First-principles data

| Crystal | Space group | Method | Result | experiment |
|---|---|---|---|---|
| Ba2SmNbO6 | Fm-3m | r²SCAN | density 6.49 g/cm³; energy above competing phases 9 meV/atom | density 6.666 g/cm³ |
| Ra3BaPt2 | R3m | linear response in PBEsol | electron-phonon coupling λ 0.14 | - |
| Lu | P6_3/mmc | r²SCAN | resistivity from phonons at 300 K (in the basal plane) 73.31 μΩ cm; resistivity from phonons at 300 K (along c) 31.94 μΩ cm; electron-phonon coupling constant λ 0.657; electrons' mean free path at 300 K 2.289 nm | resistivity 76.6 μΩ cm (in the basal plane, 295 K, handbook value), resistivity 34.7 μΩ cm (single crystal, along c, 298 K), electron–phonon coupling constant 0.31 |
| YFeSi2 | Cmcm | r²SCAN | magnetic moment 0.00 μB per atom | - |